Within G0W0@r2SCAN, zircon-type yttrium(III) phosphate is found to have an electrons' onset of fast impact ionisation by G0W0 of 12.19 eV, a calculated band gap by G0W0, as the ionisation rates use it of 9.27 eV, a holes' onset of fast impact ionisation by G0W0 of 18.0 eV and a lifetime of electrons 15 eV above the conduction bottom by G0W0 of 2.71 fs. Experimentally, it has an optical gap of 8.55 eV (powder, 7 K, exciton peak in VUV luminescence excitation spectrum).